formula	symmetry	functional	result	measured
D03 triiron silicide	-	r2SCAN+D3	spin moment per Fe atom 2.64 Bohr magnetons	ordered moment = 1.2 μB (for Fe)
diiron phosphide (Fe₂P)	P-62m, No. 189	MS2	spin moment per Fe atom 2.00 Bohr magnetons	ordered moment = 1.7 μB (single crystal, for Fe, 77 K, polarized neutron diffraction at liquid-nitrogen temperature)
strontium hexaferrite (SrFe₁₂O₁₉)	-	r2SCAN+rVV10	spin moment per Fe atom 3.82 Bohr magnetons; spin moment per O atom 0.42 Bohr magnetons	-
FePS3	C2/m	vdW-DF2	spin moment per Fe atom 3.31 Bohr magnetons	ordered moment = 4.52 μB (monoclinic layered, single crystal, for Fe, 2 K, single-crystal neutron diffraction)